Calculated properties

GGA-PBEsol gives Sr2K2NiO2Se2 (space group I4/mmm) a N(E) within ~0.2 eV of E_F of 0.516 states/eV per atom, a DOS spin polarization near E_F of -79.00 % and a largest on-site spin moment of 0.972 Bohr magnetons.
HISS gives a (110) slab of Fe-Co-Al compound Fe2CoAl (space group F-43m) (slab thickness = 4.0 Å) (remark: doubtful: the cells may be in different spin or electronic states, so their differences needn't come from the stated change) a N(E) within ~0.2 eV of E_F of 0.292 states/eV per atom, a DOS spin polarization near E_F of 19.13 % and a largest on-site spin moment of 3.158 Bohr magnetons.
r²SCAN gives the Hf-Ta-Ru compound Hf2TaRu (space group P4/mmm) a N(E) within ~0.2 eV of E_F of 0.833 states/eV per atom, an average Fermi velocity of 4.388 10⁵ m/s, a Hill shear modulus of 82.96 GPa, a Hill Young's modulus E_H of 214.3 GPa, an elastic tensor component C11 of 312.5 GPa and an elastic tensor component C12 of 101.4 GPa.
LAK predicts that the Li-Cu compound LiCu3 (space group Pm-3m) has a N(E) within ~0.2 eV of E_F of 0.346 states/eV per atom.
GGA-PBEsol predicts that the Mg-Co-In compound Mg2Co3In (space group Cmmm) has a N(E) within ~0.2 eV of E_F of 1.259 states/eV per atom, a DOS spin polarization near E_F of -52.24 %, a Hill shear modulus of 62.64 GPa, a Hill Young's modulus E_H of 159.7 GPa, a largest on-site spin moment of 0.388 Bohr magnetons and a Poisson's ratio (Hill) of 0.275.
DFT-LDA predicts that HfNbF6 (hafnium niobium fluoride) (space group Fm-3m) (+1% equibiaxial strain in (111)) has a N(E) within ~0.2 eV of E_F of 1.256 states/eV per atom.
r²SCAN gives the W-Mo-Ga compound W2MoGa2 (space group P4/mbm) (with the lattice vectors of Ta2MoGa2) a N(E) within ~0.2 eV of E_F of 0.664 states/eV per atom.
In the lab, unstrained Ag (Fm-3m) shows a plasma energy of 8.81 eV, a plasma energy of 9.01 eV (Drude fit by eye to infrared optical constants) and a plasma energy of 9.2 eV (Drude plasma energy). SCAN gives Ag (+1.6% axial strain in the [111] direction) a N(E) within ~0.2 eV of E_F of 0.255 states/eV per atom, an average Fermi velocity of 14.73 10⁵ m/s, a ħω_p (directional average) of 9.334 eV, a ħω_p,ab of 9.357 eV, a c-axis Drude plasma frequency of 9.287 eV and a product of resistivity and electron mean free path, averaged over directions of 8.480 10⁻¹⁶ Ω m².
mBEEF predicts that BaMgAu2Al2 (space group P-3m1) has a N(E) within ~0.2 eV of E_F of 0.366 states/eV per atom.
WC predicts that the Mg-Sc-Pd compound Mg2ScPd (space group F-43m) has a N(E) within ~0.2 eV of E_F of 0.866 states/eV per atom and an average Fermi velocity of 3.581 10⁵ m/s.
OFR2 gives D022 ZrAl3 (space group I4/mmm) a N(E) within ~0.2 eV of E_F of 0.340 states/eV per atom and an average Fermi velocity of 6.004 10⁵ m/s.
HSE gives a (100) slab of ScRhSi3 (scandium rhodium silicide) (space group Cmmm) (slab thickness = 5.9 Å) a N(E) within ~0.2 eV of E_F of 0.437 states/eV per atom.
DFT-LDA predicts that InPbTe (indium lead telluride) (space group R-3m) has a N(E) within ~0.2 eV of E_F of 0.127 states/eV per atom.
rev-vdW-DF2 predicts that Ag3CuNi2Sn2 (space group Amm2) has a N(E) within ~0.2 eV of E_F of 0.469 states/eV per atom.
r²SCAN gives a (11-20) slab of La-Au-Sn compound LaAuSn (space group P63mc) (slab thickness = 9.5 Å) a N(E) within ~0.2 eV of E_F of 0.311 states/eV per atom.
GGA-PBEsol predicts that PtSe (platinum selenide) (space group R3m) (+3% equibiaxial strain in (0001)) has a N(E) within ~0.2 eV of E_F of 0.491 states/eV per atom, an elastic strain energy of 17.51 meV/atom and a mean in-plane stress σ_∥ (positive = tensile) of 4.685 GPa.
HSE gives the Hf-Ga compound Hf3Ga2 (space group P4/mbm) (+3% biaxial strain in (001), no Poisson relaxation) a N(E) within ~0.2 eV of E_F of 0.815 states/eV per atom, an elastic strain energy of 28.61 meV/atom and a mean in-plane stress σ_∥ (positive = tensile) of 7.196 GPa.
GGA-PBEsol predicts that Y3AgZn2 (space group P4/mmm) has a N(E) within ~0.2 eV of E_F of 0.948 states/eV per atom, a Hill shear modulus of 33.57 GPa, a Hill Young's modulus E_H of 86.69 GPa, an elastic tensor component C11 of 99.82 GPa, an elastic tensor component C12 of 57.02 GPa and an elastic tensor component C13 of 52.14 GPa.
HSE predicts that the Mg-Ag-Al compound MgAg2Al2 (space group C2/m) (external pressure of 3 GPa) has a N(E) within ~0.2 eV of E_F of 0.193 states/eV per atom.
r2SCAN+D3(BJ)-ATM+SOC predicts that C3 Mo1 N1 Ti3 (space group Amm2) has a N(E) within ~0.2 eV of E_F of 0.361 states/eV per atom.
HSE gives Fe3CoSi4 (iron cobalt silicide) (space group R3) (+3.6% equibiaxial strain in (0001)) a N(E) within ~0.2 eV of E_F of 0.209 states/eV per atom, a DOS spin polarization near E_F of 27.41 % and a largest on-site spin moment of 1.938 Bohr magnetons.
DFT-LDA gives the Co-Ru compound Co4Ru5 (space group I4/mmm) (-1% axial strain in the [110] direction) a N(E) within ~0.2 eV of E_F of 1.227 states/eV per atom.
WC predicts that Ni2Ge (nickel germanide) (space group P63/mmc) has a N(E) within ~0.2 eV of E_F of 0.608 states/eV per atom.
GGA-PBEsol predicts that the Ti-Pt compound TiPt7 (space group P-6m2) has a N(E) within ~0.2 eV of E_F of 1.193 states/eV per atom, a Hill shear modulus of 75.27 GPa, a Hill Young's modulus E_H of 206.8 GPa, an elastic tensor component C11 of 412.6 GPa, an elastic tensor component C12 of 214.4 GPa and an elastic tensor component C13 of 202.8 GPa.
SCAN+rVV10 predicts that In3AlAs4 (indium aluminum arsenide) (space group P2/m) (with the lattice vectors of In3AlSb4) (remark: doubtful: a control may not isolate what it is meant to, or may not be quite as described) has a N(E) within ~0.2 eV of E_F of 0.436 states/eV per atom.
rev-vdW-DF2+SOC gives Fe2CoAlC (iron cobalt aluminum carbide) (space group P4/mmm) (external pressure of 1.5 GPa) a N(E) within ~0.2 eV of E_F of 0.968 states/eV per atom, a largest on-site spin moment of 0.656 Bohr magnetons and a highest atom-resolved orbital moment m_L in absolute value of 0.009 Bohr magnetons.
DFT-LDA predicts that the Ag-Cu-Al compound AgCu2Al2 (space group P4/mbm) has a N(E) within ~0.2 eV of E_F of 0.270 states/eV per atom.
r²SCAN predicts that a (10-11) slab of Ni2CuGe4 (nickel copper germanide) (space group R-3m) (slab thickness = 9.8 Å) has a N(E) within ~0.2 eV of E_F of 0.316 states/eV per atom.
HSE gives a (100) slab of LaNiGe3 (lanthanum nickel germanide) (space group I4mm) (slab thickness = 4.4 Å) a N(E) within ~0.2 eV of E_F of 0.361 states/eV per atom.
HSEsol predicts that the Zn-Cu-Ga compound Zn4Cu2Ga (space group I4/mmm) (with the lattice vectors of Au4Cu2Ga) has a N(E) within ~0.2 eV of E_F of 0.246 states/eV per atom.
GGA-PBEsol gives the Ba-Mg-Zn compound Ba4Mg3Zn (space group P4/mmm) (+2.4% equibiaxial strain in (001)) a N(E) within ~0.2 eV of E_F of 0.819 states/eV per atom, an elastic strain energy of 3.590 meV/atom and a mean in-plane stress σ_∥ (positive = tensile) of 0.559 GPa.
HISS gives MAX-phase V2GaC(10-10) (slab thickness = 12.6 Å) a N(E) within ~0.2 eV of E_F of 0.448 states/eV per atom.